First-principles data

Compound, Space group, Case, Theory, Remark, Result, experiment
Sc6In2O, Fm-3m, -, r²SCAN, -, N(E_F) 0.72 per eV per atom, -
Ge2 Nb3, P4/mbm, -, "phonons alone in r2SCAN, at 300 K", -, mean free path of conduction electrons at 300 K with the r2SCAN meta-GGA 2.7 nm, -
Sr2Cu4GeAs3, P-4m2, -, r²SCAN, -, bare conduction-electron plasma energy E_p 3.03 eV; lowest bare plasma energy over all polarisations 2.19 eV; energy of the lowest plasmon mode 14.59 eV; solar-weighted absorptance of an optically thick sample 48 %; daylight transmittance of a 10 nm film 53 %; width of the hyperbolic region 0.20 eV, -
InAs/InAlAs (In fraction 0.75) on In₀.₇₅Al₀.₂₅As(001), -, -, HSE06+SOC, -, conduction band lineup (In₀.₇₅Al₀.₂₅As measured from InAs) 0.336 eV; valence band lineup (InAs measured from In₀.₇₅Al₀.₂₅As) 0.200 eV; calculated energy gap of InAs 0.316 eV; calculated energy gap of In₀.₇₅Al₀.₂₅As 0.851 eV, -
Ca2 Hf1 P4 Zr1, P2/m, -, r²SCAN, -, abs(C_Q) for Zr 7.73 MHz; maximum zirconium nuclear quadrupole resonance (NQR) frequency 2.32 MHz, -
a-Ti₀.₈Si₀.₁₅Ba₀.₀₅O₁.₉₅, -, -, r2SCAN+rVV10, a learned potential made the glass, material density 3.813 g/cm3; modulus of elasticity in tension 107.126 GPa; average number of nearest neighbors per cation 5.535; average nearest-neighbor bond length 1.981 Å; energy of formation from the elements -3.253 eV atom⁻¹, -
Ni2 Si2 Y1, I4/mmm, "(110) biaxial strain, ε = +1%", LDA, -, density of states N(E) averaged over approximately E_F ± 0.2 eV 0.638 states/eV per atom; E(ε) − E(0) 2.386 meV atom⁻¹; mean in-plane stress σ_∥ (positive = tensile) 2.545 GPa, -
Al2 Ca3 Sn3, Pnma, -, HSE06, -, calculated band gap E_g 0.0 eV, -
Cu1 Pd1 Rh1 Ti1, Pmmm, -, r²SCAN, -, mean Bader basin volume V_Bader of Ti 9.2 Å^3; mean Bader basin volume V_Bader of Rh 17.1 Å^3; mean Bader basin volume V_Bader of Pd 16.7 Å^3; mean Bader basin volume V_Bader of Cu 11.8 Å^3, -
zincblende zinc sulfide, -, "C dopant on a S site (CS), Δμ at the growth limit of lowest defect ΔH_f", r2SCAN with HSE06 band edges, -, defect formation energy of the -2 charge state for E_F at the valence band edge 7.49 eV, -
MgS (magnesium sulfide), R3m, -, r²SCAN, -, centre of the most intense infrared absorption band 339 cm^-1; infrared intensity I_IR of the strongest IR-active phonon 456 km/mol; total infrared intensity 765 km/mol; highest polar LO phonon frequency 435 cm^-1, "MgS (NaCl type, Fm-3m): zone-centre LO phonon 430 cm⁻¹"
R3̄ Te₄O₉(0001) on a P6₃/mmc BN(0001) substrate, -, -, r2SCAN+rVV10, -, work of separation (WoS) 0.34 J/m2; shortest distance across the interface 3.08 Å; potential step due to the interface dipole 0.19 eV, -
La6PtP2Se3, C2/m, -, r2SCAN+rVV10, -, stiffness matrix element C46 -8.0 GPa, -
Ge4 Mg1 Pt3 Y2, P4̄m2, -, r²SCAN, -, average imaginary part of the interband relative permittivity (800–2500 nm) 29, -
Al4 As4 Ga3 N3, Imm2, -, MACE-MPA-0 (machine-learned potential), doubtful: it relaxed to a cell whose proportions differ from the given one's by over 8%, elastic Debye temperature θ_D 327.3 K, -
Ga2 Mn2 Si2 Sn3, I4/mmm, -, r²SCAN, -, incompressibility 92 GPa, -
La3 Nb1 O7, Cmcm, -, HSE06, -, atomic volume 15 Å^3/atom, volume 15.01 Å³/atom (diffraction)
Co3 Hf2 V1, R3̄m, -, r²SCAN, -, average imaginary part of the interband relative permittivity (800–2500 nm) 41, -
a-Si–N (42.9 at.% Si and 57.1 at.% N), -, "Yb dopant on a Si site (YbSi), site-averaged", HSE06, this method missed its lab check in oxides; a learned potential made the glass; only 2 of 6 sites gave a value, "unrelaxed charge transition level from E_VBM, -1 → 0 in the -1 geometry 0.09 eV; energy separation from the vertical -1 → 0 level up to the conduction band edge 4.21 eV", -
CaFeAl9, P63/mmc, -, r²SCAN, -, imaginary dielectric function ε_2 (interband only) at 0.5 eV 65; imaginary dielectric function ε_2 (interband only) at 0.75 eV 37; imaginary dielectric function ε_2 (interband only) at 1 eV 36; imaginary dielectric function ε_2 (interband only) at 1.25 eV 47; imaginary dielectric function ε_2 (interband only) at 1.5 eV 43; imaginary dielectric function ε_2 (interband only) at 2 eV 31, -
Au1 Ba1 Ga11, C2/m, -, r²SCAN, -, distance between the nearest gold and gallium atoms 2.65 Å; Ga–Ga nearest-neighbor distance 2.65 Å; distance between the nearest barium and gallium atoms 3.42 Å, -
Er1 Pt2 Si2, P4/nmm, -, r²SCAN, -, DOS at the Fermi level (SOC included) 0.45 per eV per atom, -
C₁₀H₁₆AgF₆N₄P, C2/c, -, r2SCAN+rVV10 shifted to the HSE06 gap, -, zero-frequency electronic refractive index 1.65; electronic part of the relative permittivity (ε_el) 2.71; index of refraction at 589 nm 1.69; birefringence Δn at long wavelengths 0.116; optical birefringence at 589 nm 0.099; V_d 20, -
Ge2 Si4 Ti2 V1, C222, -, PBEsol, -, lowest Γ-point phonon frequency excluding acoustic modes (imaginary reported as negative) 119.4 cm^-1; electron-phonon coupling strength λ 0.222; electronic MFP λ_e (T = 300 K) 12.65 nm, -